Calculated properties

| compound | symmetry | case | measured | theory | remark | result |
|---|---|---|---|---|---|---|
| Co3SbO6 | R3 | - | - | r2SCAN+U | - | magnetic moment 0.0 μB per atom |
| Ge2(OH)3F | P31m, no. 157 | - | - | DD-r2SCANH with spin-orbit coupling | - | DD-r²SCANH direct–fundamental gap difference Eg,dir − Eg 0.92 eV |
| Mn2Nb(CN)8 | P422, no. 89 | - | - | r²SCAN | - | maximum local moment m_max 3.95 μB; volume magnetization μ0M 0.25 T; energy change from FM to the most stable non-FM ordering 153 meV per magnetic atom |
| rubidium calcium tin oxide (Rb2CaSnO4) | P2/m, no. 10 | - | - | r²SCAN | - | volume per atom 16 Å³ per atom |
| BaTe2O7 | Imma, no. 74 | - | - | PBE | - | magnetic moment 0.0 μB per atom |
| BaTh2Au2 | I4/mmm | (001) surface | - | r²SCAN | - | WF 2.1 eV |
| BaH2 | P63/mmc | - | BaH2 (Pnma): volume 18.54 Å³/atom (diffraction) | HSE06+D3 | - | volume per atom 18 Å³ per atom |
| β-SiC | - | under 20 GPa | SiC (zincblende, F-43m) at ambient pressure: electron mass 0.31 m_e | SCAN | - | electron effective mass 0.28 m_e |
| GeB2O5 | P3_221, no. 154 | - | - | r²SCAN | - | crystal density 3.04 g/cm^3; energy relative to competing phases 43 meV/atom; E_coh 6.04 eV/atom |
| sodium lanthanum sulfide (NaLaS2) | I4_1/amd, no. 141 | - | - | r²SCAN | - | formation energy -2.1 eV/atom |
| magnesium molybdenum nitride (MgMoN2) | P6_3/mmc, no. 194 | - | - | HSE06@PBE | - | calculated smallest valence-to-conduction band gap at the same k-point 2.320 eV |
| perovskite BaSnO3 | - | under 20 GPa | - | r2SCAN+D3(BJ) | doubtful | orientationally averaged effective hole mass (harmonic average) 0.954 m_e |
| KAuO | Cmcm | - | - | r2SCAN+rVV10 | - | formation energy -0.9 eV/atom |
| scandium yttrium aluminum nitride (ScYAlN3) | P3m1, no. 156 | - | - | PET-OMAD-S (machine-learned potential) | without LO-TO splitting | ω_max(Γ) 675 cm-1 |
| altaite (PbTe) | - | (001)-plane biaxial strain: +2.25% | - | PET-OMat-S (machine-learned potential) | - | ΔE vs. the undeformed cell 10.41 meV/atom; average in-plane stress (tensile positive) 1.969 GPa |
| sodium lanthanum technetium oxide (NaLaTc2O6) | Pmn2_1, no. 31 | - | - | r2SCAN+rVV10 | - | magnetic moment 0.0 μB per atom |
| NaCl-type LaBi | - | - | a = 6.58 Å (NaCl type) | PBEsol | - | unit-cell edge length a 6.552 Å; crystal density 8.214 g/cm^3; average nearest-neighbor distance 3.276 Å; average nearest-neighbor distance around Bi (CN = 6) 3.276 Å |
| rubidium copper chloride (RbCuCl3) | I4/mcm, no. 140 | double counting: fixed, kelvin: 600 | - | PBEsol+DMFT at 600 K with a fixed double counting, paramagnetic | - | calculated paramagnetic-phase band gap from dynamical mean-field theory 0.0 eV; mass renormalisation factor within DMFT 1.2; electronic specific heat coefficient γ per formula unit from dynamical mean-field theory 2.7 mJ/(mol K²); largest long-lived local moment along one axis in paramagnetic DMFT 0.1 μB; largest unscreened (instantaneous) local moment along one axis within DMFT 0.67 μB |
| lead lanthanum iodide (PbLa2I2) | R-3m, no. 166 | - | - | rev-vdW-DF2 | - | crystal density 6.12 g/cm^3; energy relative to competing phases -15 meV/atom |
| ScZr3In2N2 | P3m1 | - | - | r²SCAN | - | formation energy -1.3 eV/atom |
| K2CaMgP2 | Ibam | - | - | HSE06 | - | calculated band gap 2.3 eV |
| tetra-auricupride (AuCu) | - | - | formation enthalpy -18 kJ/mol (at 320 K, by liquid tin solution calorimetry) | PBE | doubtful: it includes the strain energy of another functional's geometry | formation energy 0.0 eV/atom |
| monoclinic Rb2KLuF6 | - | - | - | HSE06 | - | calculated lowest direct bandgap 8.38 eV |
| solid solution of 40 mol% AlSb in GaSb, Mg-doped at a level of 10^19.5 cm⁻³, grown under hydrogen (10^−3 bar, 450 °C, anion share 0.5) and thermally annealed at 350 °C | - | - | - | r2SCAN | - | log10 p (cm^-3) 19.50; log10 of the compensating charge density in cm⁻³ 13.91; log10 dopant solubility [cm^-3] 19.28; dopant chemical potential relative to saturation 0.0707 eV |